DFT results

orthorhombic Sc₃FeO₆ in #73 by r2SCAN+U → crystallographic density Dx 4.12 g/cc, decomposition energy (negative if stable) 31 meV/atom
rhombohedral HgCd₂Mg₂Te₅ in #160, under 4.5 GPa by DFT-HSE06 → atomic volume 32 Å³ per atom
diaspore (aluminum oxyhydroxide) in #62 by rev-vdW-DF2 → atomic volume 7 Å³ per atom [measured: volume = 7.37 Å³/atom (diffraction)]
orthorhombic AlCo₆Sc₅ in #65 by DFT-r2SCAN → magnetic moment per atom 0.0 Bohr magnetons per atom
monoclinic C₉H₁₂N₂O₂S in #4 by r2SCAN+rVV10 → E_form -0.2 eV/atom
rhombohedral PtMgBa₃O₆ in #167 by DFT-r2SCAN → effective mass of electrons 7.10 m₀
tetragonal GaCuSr₂O₃S in #129 by DFT-r2SCAN → axial strain εa (%) at a volume strain of 1% 0.27, axial strain εc (%) at a volume strain of 1% 0.46
hexagonal AlCuV₄C₂ in #187 by DFT-r2SCAN → DOS at EF 0.59 per eV per atom
monoclinic CuLaS₂ in #14, antisite Cu on the La sublattice by r2SCAN with HSE06 band edges → N_unpaired (q = 0) 0.00, N_unpaired (q = -1) 1, N_unpaired (q = -2) 0.00
Fe(SCN)2 in C2/m by r2SCAN+rVV10 → average on-site plus induced spin moment μs per Fe 4 μB
orthorhombic Cu₂P₈Se₃Br₂ in #57 by r2SCAN + spin-orbit coupling → spin splitting of the valence band 0.00 meV, valence-band spin-splitting coefficient α 0.00 eV Å, spin splitting of the conduction band 0.00 meV, spin-splitting coefficient α for conduction electrons 0.00 eV Å
orthorhombic SnAu₂Ag₅ in #55 by DFT-r2SCAN → total DOS at the Fermi energy calculated with SOC 0.29 per eV per atom
NbPt5Zn2 in I4/mmm, -3% biaxial strain in the (001) plane, other dimensions held by MS-PBEl → D(E) averaged from about 0.2 eV below to about 0.2 eV above EF 0.383 states/eV per atom
ilmenite-type manganese metastannate, at T = 600 K by r2SCAN+U → κL,a 4.4 W m-1 K-1, κph ∥ b 4.4 W m-1 K-1, lattice part of the thermal conductivity along c 3.2 W m-1 K-1
hexagonal Mn₃Ge(0001) in #194, d_slab = 8.2 Å by DFT-r2SCAN → magnetic moment per atom 1.8 Bohr magnetons per atom
orthorhombic Sn₂Ga₂Ca₂O₉ in #60 by DFT-r2SCAN → 11 component of the elastic stiffness tensor in Voigt notation 195 GPa, 12 component of the elastic stiffness tensor in Voigt notation 82.8 GPa, 13 component of the elastic stiffness tensor in Voigt notation 103 GPa, 22 component of the elastic stiffness tensor in Voigt notation 254 GPa, 23 component of the elastic stiffness tensor in Voigt notation 80.2 GPa, 33 component of the elastic stiffness tensor in Voigt notation 170 GPa